Simulation summary

IrMgO₆Sr₂ (I4/m) by r²SCAN → largest atomic magnetic moment 1.12 μ_B, spontaneous magnetization 0.00 T, E(lowest non-FM order) − E(FM) -81 meV per magnetic atom
MgPuO₂(OH)₄·2H₂O (P1̄) by HSE → largest atomic magnetic moment 1.67 μ_B, spontaneous magnetization 0.15 T, E(lowest non-FM order) − E(FM) 0.0 meV per magnetic atom
Ni₆O₈Se (Fm3̄m) by r2SCAN+U → largest atomic magnetic moment 1.67 μ_B, spontaneous magnetization 0.00 T, E(lowest non-FM order) − E(FM) -100 meV per magnetic atom
F₃MnO₃V (P1) by GGA-PBEsol → largest atomic magnetic moment 2.08 μ_B, spontaneous magnetization 0.00 T, E(lowest non-FM order) − E(FM) -54 meV per magnetic atom
CoF₄Li (P2₁/c) by r2SCAN+rVV10 → largest atomic magnetic moment 3.02 μ_B, spontaneous magnetization 0.00 T, E(lowest non-FM order) − E(FM) -69.7 meV per magnetic atom [expt.: ordered moment = 3.62 μB (for Co, 2 K, neutron powder diffraction)]
BeAlCrO4 (C2/m) by GGA-PBE → largest atomic magnetic moment 2.56 μ_B, spontaneous magnetization 0.00 T, E(lowest non-FM order) − E(FM) -3 meV per magnetic atom
L21 AlCo₂Nb by r²SCAN → largest atomic magnetic moment 1.20 μ_B, spontaneous magnetization 0.45 T, magnitude of the spin polarization at the Fermi level 100 %, E(lowest non-FM order) − E(FM) 125 meV per magnetic atom [expt.: ordered moment = 0.67 μB (for Co), saturation moment per atom = 0.338 μB (at 4.2 or 5 K)]
Al₃CrO₆ (R32) by GGA-PBE → largest atomic magnetic moment 2.31 μ_B, spontaneous magnetization 0.00 T, E(lowest non-FM order) − E(FM) -65 meV per magnetic atom
F₄KMo (Immm) by r²SCAN → largest atomic magnetic moment 1.11 μ_B, spontaneous magnetization 0.00 T, E(lowest non-FM order) − E(FM) -164 meV per magnetic atom
Ca₅Ge₃H (I4/mcm) by GGA-PBE → largest atomic magnetic moment 0.06 μ_B, spontaneous magnetization 0.03 T, magnitude of the spin polarization at the Fermi level 19 %, E(lowest non-FM order) − E(FM) 2 meV per magnetic atom
Cu₂HgO₄Pd (C2) by r²SCAN → largest atomic magnetic moment 0.55 μ_B, spontaneous magnetization 0.00 T, E(lowest non-FM order) − E(FM) -80.8 meV per magnetic atom
CrCsI₆Mn (C2) by r2SCAN+U → largest atomic magnetic moment 4.54 μ_B, spontaneous magnetization 0.25 T, E(lowest non-FM order) − E(FM) 31 meV per magnetic atom
4H-BaO₃Ru by GGA-PBE → largest atomic magnetic moment 0.63 μ_B, spontaneous magnetization 0.00 T, magnitude of the spin polarization at the Fermi level 0.0 %, E(lowest non-FM order) − E(FM) -11.4 meV per magnetic atom [expt.: BaO3Ru (3C cubic perovskite, Pm-3m): saturation moment per atom = 0.16 μB]
Ba₂O₆VW (R3̄m) by r2SCAN+U → largest atomic magnetic moment 1.87 μ_B, spontaneous magnetization 0.00 T, E(lowest non-FM order) − E(FM) -90 meV per magnetic atom
CuO₇P₂Zn (C2) by r²SCAN → largest atomic magnetic moment 0.72 μ_B, spontaneous magnetization 0.00 T, E(lowest non-FM order) − E(FM) -6 meV per magnetic atom
F₂Li₃NiO₂ (I4/mmm) by r2SCAN+U (remark: the magnetic order is undecided) → largest atomic magnetic moment 1.35 μ_B, spontaneous magnetization 0.18 T, magnitude of the spin polarization at the Fermi level 99 %, E(lowest non-FM order) − E(FM) 0.0 meV per magnetic atom
Cl₂FORu (P4₂/mnm) by r2SCAN+rVV10 → largest atomic magnetic moment 1.11 μ_B, spontaneous magnetization 0.00 T, E(lowest non-FM order) − E(FM) -213.4 meV per magnetic atom
CsSeTeU (R3̄m) by GGA-PBE → largest atomic magnetic moment 2.59 μ_B, spontaneous magnetization 0.24 T, magnitude of the spin polarization at the Fermi level 100 %, E(lowest non-FM order) − E(FM) 0.0 meV per magnetic atom
BaCrF₆K (P3m1) by r2SCAN+U (remark: the magnetic order is undecided) → largest atomic magnetic moment 2.40 μ_B, spontaneous magnetization 0.28 T, E(lowest non-FM order) − E(FM) 0.0 meV per magnetic atom
Mn₂O₄V (P4₁) by r2SCAN+U → largest atomic magnetic moment 4.07 μ_B, spontaneous magnetization 0.00 T, E(lowest non-FM order) − E(FM) -21 meV per magnetic atom
Ca₂H₆Ni (Fm3̄m) by r²SCAN → largest atomic magnetic moment 0.94 μ_B, spontaneous magnetization 0.00 T, magnitude of the spin polarization at the Fermi level 0.0 %, E(lowest non-FM order) − E(FM) -170 meV per magnetic atom
MnNiPdZn₂ (P2/m) by r²SCAN → largest atomic magnetic moment 3.91 μ_B, spontaneous magnetization 0.68 T, magnitude of the spin polarization at the Fermi level 15 %, E(lowest non-FM order) − E(FM) 48 meV per magnetic atom
CuF₄Sr (I4/mcm) by r²SCAN → largest atomic magnetic moment 0.76 μ_B, spontaneous magnetization 0.00 T, E(lowest non-FM order) − E(FM) -1 meV per magnetic atom
CaFe₁₁O₁₆ (Cm) by r2SCAN+U → largest atomic magnetic moment 4.00 μ_B, spontaneous magnetization 0.00 T, E(lowest non-FM order) − E(FM) -65 meV per magnetic atom